When GdLu2Al5O12 (I41/acd) is calculated with an estimate of Ce³⁺'s light (PBEsol ΔSCF and a learned potential's force constants, scaled to measurement), the est. Ce(III) 5d-to-4f transition energy in emission is 2.54 eV. When Ag4TeS5 (#87) is calculated with HSE06, the calculated band gap with SOC is 0.00 eV. We ran r²SCAN on BaMg2Au2Sn2 (#166) and found that its bulk modulus K is 54 GPa. When Dy6FeTe2 (#189) is calculated with r²SCAN+rVV10, the ΔEf is -0.72 eV/atom. When Ag3F (#11) is calculated with r²SCAN, the ε2^inter(3 eV) is 4.7 and the ε2^inter(5 eV) is 3.7. When CdZn2S2Se (#8) is calculated with HISS, the calculated largest gap near EF is 2.773 eV and the calculated energy separation between the highest filled and lowest empty states is 2.773 eV. We ran PBEsol on Ti2Ag3 (C2/m) and found that its magnetization M is 0.41 Bohr magnetons per atom. We ran r²SCAN on Ca4Zn (#139) and found that its avg. Bader charge (Ca) is 0.55 e and its avg. Bader charge (Zn) is -2.06 e. We ran r²SCAN+U shifted to the HSE06 gap on triple perovskite Ba3CoNb2O9 and found that its direct absorption onset at α = 1 μm⁻¹ is 3.83 eV, its calculated absorption edge offset above Eg is 0.58 eV, its direct absorption onset at α = 10 μm⁻¹ is 4.32 eV, its direct contribution to the absorption coefficient at 589 nm is 0.00 per μm and its η_max of an ideal 0.5 μm thick solar cell (direct transitions only) is 0.3 %. We ran r²SCAN on Ba2SrMoO6 (#14) and found that its bulk modulus K is 111 GPa. We ran r²SCAN on NaSr4B3N6 (Im-3m) and found that its conduction-band effective mass is 0.40 m_e. When KLaGeF6 (#143) is calculated with PBEsol (remark: without LO-TO splitting), the maximum zone-center phonon frequency (no LO-TO splitting) is 424 cm-1. We ran HSE06 on NaLiZnO2 (#156) (uniaxially strained by -3.6% along [0001]) and found that its conduction-band effective mass is 0.32 m_e. We ran r²SCAN on BaCu2Al9 (#141) and found that its ε2^inter(0.5 eV) is 189, its ε2^inter(0.75 eV) is 118, its ε2^inter(1 eV) is 84, its ε2^inter(1.25 eV) is 58, its ε2^inter(1.5 eV) is 44 and its ε2^inter(2 eV) is 24. We ran r²SCAN on YRh2Si4 (#62) and found that its product of resistivity and electron mean free path along the least favourable axis is 95.4 ×10⁻¹⁶ Ω m². When Pd substituting for Cr in rock-salt CrN (Fm-3m) (1 in 16) is calculated with HISS (remark: not the ground state), the N(E) within ~0.4 eV of EF is 0.032 states/eV per atom, the degree of spin polarisation around EF is 98.83 % and the maximum site-projected spin moment is 2.729 μ_B.